RuSbS (P21/c, no. 14) by DFT-r2SCAN -> mean static relative permittivity εs 26.8, mean polar phonon frequency 33 meV, average phonon energy 28 meV
ZnAs2 (P21/c, no. 14) by DFT-r2SCAN -> mean static relative permittivity εs 12.8, mean polar phonon frequency 22 meV, average phonon energy 21 meV; vs measured: static permittivity = 15